Computed values

[r2SCAN meta-GGA] Tb3WB7 in Cmcm (remark: 4f levels left out): theoretical E_gap with SO coupling = 0.00 eV
[HSE06 hybrid DFT] SnS0.625Se0.375 in Pnma, random alloy: theoretical E_gap with SO coupling = 1.12 eV, theoretical minimum direct band gap = 1.41 eV, theoretical bowing constant of the band gap = -0.05 eV
[r2SCAN meta-GGA] orthorhombic IrRhTi₂ in Cmmm: theoretical E_gap with SO coupling = 0.00 eV
[HSE06 hybrid DFT] monoclinic AuAg₂AsTe₄ in P2/m: theoretical E_gap with SO coupling = 0.00 eV
[HSE06 hybrid DFT] Ga5As5H5IBr4 in Cm: theoretical E_gap with SO coupling = 1.68 eV
[r2SCAN meta-GGA] tetragonal Sn₂Ni₉Ta in P4/mmm: theoretical E_gap with SO coupling = 0.00 eV
[r2SCAN meta-GGA] U3Si in I4/mcm: theoretical E_gap with SO coupling = 0.00 eV; vs observed: band gap 0 eV (metallic, no gap)
[HSE06 hybrid DFT] SrₓBa₁₋ₓWO₄ (x = 0.75) in I4₁/a, statistically disordered mixed crystal: theoretical E_gap with SO coupling = 6.09 eV, theoretical bowing constant of the band gap = 0.05 eV
[r2SCAN meta-GGA] PdAu6Zn5 in Cmmm: theoretical E_gap with SO coupling = 0.00 eV
[r2SCAN meta-GGA] trigonal Sn₃Ba₉N₂ in P3̄m1: theoretical E_gap with SO coupling = 0.00 eV
[r2SCAN+rVV10] Tl3USe3 in P21/m: theoretical E_gap with SO coupling = 0.00 eV
[HSE06 hybrid DFT] tetragonal ZnMg₃₀CaO₃₂ in P4/mmm: theoretical E_gap with SO coupling = 6.19 eV
[r2SCAN meta-GGA] orthorhombic PtPdP in Pnma: theoretical E_gap with SO coupling = 0.00 eV
[HSE06 hybrid DFT] hexagonal diamond elemental tin in P6₃/mmc: theoretical E_gap with SO coupling = 0.00 eV; vs observed: Sn (Fd-3m): band gap 0 eV (at an unstated temperature)
[r2SCAN meta-GGA] tetragonal Ir₂ZrMg in P4/mmm: theoretical E_gap with SO coupling = 0.00 eV
[r2SCAN meta-GGA] cubic IrFeV₆ in Pm3̄: theoretical E_gap with SO coupling = 0.00 eV